Simulation summary

Task: estimate the r²SCAN+U+rVV10 result for the titanium vanadium chloride Ti2VCl6 (No. 12).
Answer: principal EFG component Vzz at the Ti site 4.82 ×10²¹ V/m², electric field gradient asymmetry η at the titanium nucleus 0.46, abs(CQ) for Ti 28.8 MHz, highest pure quadrupole resonance frequency of titanium 6.03 MHz, principal EFG component Vzz at the V site 0.40 ×10²¹ V/m² and electric field gradient asymmetry η at the vanadium nucleus 0.45

Q: What does PET-OMat-S (machine-learned potential) give for the rhodium tin telluride RhSnTe (No. 14)?
A: The formation enthalpy is -0.5 eV atom⁻¹.

Task: estimate the PBEsol+DMFT at 600 K result for double perovskite Ba2CaOsO6.
Answer: percentage of magnetic-ion-derived states at the poorer edge of the DMFT gap Eg, reported as 0 if Eg is zero or set by a wide band 0.00 %

Q: What does DFT (r2SCAN) give for the magnesium titanium nitride MgTiN2 (No. 166)?
A: The K0 is 218 GPa.

Q: What does DFT (r2SCAN) give for LiSr2Be(B2O5)(BO3) (P21/c)?
A: The vib. free energy (50 K) is 101 meV atom⁻¹, the vib. free energy (100 K) is 99 meV atom⁻¹, the vib. free energy (200 K) is 92 meV atom⁻¹, the vib. free energy (298 K) is 78 meV atom⁻¹, the vib. free energy (600 K) is 7 meV atom⁻¹ and the vib. free energy (1000 K) is -137 meV atom⁻¹.

Task: estimate the r²SCAN+rVV10 result for the SrTl(110) (Pm-3m)/Ca3BiN(110) (Pm-3m) interface (remark: this method failed a lab check: work of separation).
Answer: separation work 0.92 J m⁻²

Q: What does HLE17 give for Bi2AlS4I (No. 12) (remark: doubtful)?
A: The hole effective mass (harmonic mean over directions) is 1.081 mₑ.

Task: estimate the r²SCAN with HSE06 band edges result for ZrSi2 on CdZnTe2(001) (remark: this method failed a lab check: a barrier's change between two contacts on one III–V crystal; this method failed a lab check: a barrier's change between two nitrides or other such compounds on Si or Ge).
Answer: Schottky barrier to the conduction band 0.713 eV and Schottky barrier to the valence band 0.764 eV

Task: estimate the HSE06 + SOC result for hole transport in RuAsP (No. 31).
Answer: S at carrier concentration 1e+18 cm⁻³ and T = 300 K 548 μV/K, S at carrier concentration 1e+19 cm⁻³ and T = 300 K 355 μV/K, S at carrier concentration 1e+20 cm⁻³ and T = 300 K 188 μV/K and S at carrier concentration 1e+21 cm⁻³ and T = 300 K 75 μV/K

Task: estimate the r²SCAN+rVV10 result for R-3c LaAlO3(11-20), distorted by relaxation, on Fm-3m CoSi2(110) (remark: this method missed its lab check).
Answer: clamped-ion relative permittivity of the film in the thickness direction 4.46

Q: What does DFT (r2SCAN) give for intermetallic V3Cr2Ni (No. 123)?
A: The unscreened free-carrier plasma energy ħω_p is 3.90 eV, the smallest principal Drude plasma energy ħω_p is 3.37 eV, the energy of the lowest-lying plasmon is 12.78 eV, the solar absorptance αs (opaque) is 41 %, the visible light transmission (VLT) through a 10 nm film is 16 % and the hyperbolic window width is 0.00 eV.

Q: What does r²SCAN+U give for the rubidium manganese oxide RbMn3O8 (No. 12)?
A: The principal EFG component Vzz at the Rb site is -5.57 ×10²¹ V/m², the electric field gradient asymmetry η at the rubidium nucleus is 0.45, the abs(CQ) for Rb is 18.0 MHz and the highest pure quadrupole resonance frequency of rubidium is 9.29 MHz.

Q: What does DFT-PBEsol give for Sr2Sb2O7 (Imma)?
A: The static εr is 15.

Task: estimate the r²SCAN + SOC result for negative charge carriers (e⁻) in NaPb2IO6 (No. 14).
Answer: S at carrier concentration 1e+18 cm⁻³ and T = 600 K -629 μV/K, S at carrier concentration 1e+19 cm⁻³ and T = 600 K -432 μV/K, S at carrier concentration 1e+20 cm⁻³ and T = 600 K -245 μV/K and S at carrier concentration 1e+21 cm⁻³ and T = 600 K -114 μV/K

Q: What does r²SCAN+rVV10 give for the strontium cobalt antimonide SrCoSb2 (No. 11)?
A: The density of states at the Fermi energy including spin-orbit interaction is 0.36 per eV per atom.

Task: estimate the DFT (r2SCAN) result for intermetallic Sc3Zr4Al (No. 71).
Answer: formation enthalpy -0.1 eV atom⁻¹

Q: What does r²SCAN with HSE06 band edges give for Cl on O's site in KMgP3O9 (P-6c2) (site 12l at 0.07 0.41 0.12, in the growth that favours it most)?
A: The ΔHf (EF = E_VBM + Eg/2) is 1.85 eV.

Task: estimate the vdW-DF2 result for BaSrAg2P2 (P-3m1).
Answer: volume per atom 27 A^3/atom

Q: What does r²SCAN + SOC give for intermetallic Sc2HfCo3 (No. 164)?
A: The MAE/V is 0.90 MJ/m³, the MCA energy is 0.18 meV per magnetic atom and the net spin magnetization is 0.16 T.

Q: What does DFT (r2SCAN) give for intermetallic Ta3WMo (No. 12)?
A: The second-order elastic constant C11 is 380 GPa, the second-order elastic constant C12 is 169 GPa, the second-order elastic constant C13 is 174 GPa, the second-order elastic constant C22 is 326 GPa, the second-order elastic constant C23 is 213 GPa and the second-order elastic constant C33 is 306 GPa.

Q: What does HSEsol give for ordered SrTe0.75Se1.25 (No. 1)?
A: The computed energy gap is 1.0 eV.

Task: estimate the DFT (r2SCAN) result for a dilute Si solute in W7Mo (Im-3m) (remark: it replaces W).
Answer: enthalpy of dissolution per solute atom at saturation 1.51 eV and solute relaxation volume -3.4 Å³ per solute atom

Task: estimate the r²SCAN with HSE06 band edges result for beryllium substituting for aluminum in aluminum oxide Al2O3 (No. 33) (site at 0.18 0.35 0.2, multiplicity 4, Wyckoff letter a) (remark: further charges may be stable).
Answer: (-/0) charge transition level above the VBM 1.63 eV and (-/0) charge transition level below the CBM 5.37 eV

Measurements on AgAlSe2 (I-42d) find a volume of 23.83 Å³/atom (diffraction).
Task: estimate the AFQMC on the volume (with the RPA's size correction) result for chalcopyrite AgAlSe2 (No. 122).
Answer: bulk modulus from auxiliary-field quantum Monte Carlo 61.5 GPa, V_AFQMC 24.31 A^3/atom and relative AFQMC correction to the equilibrium volume -1.2 %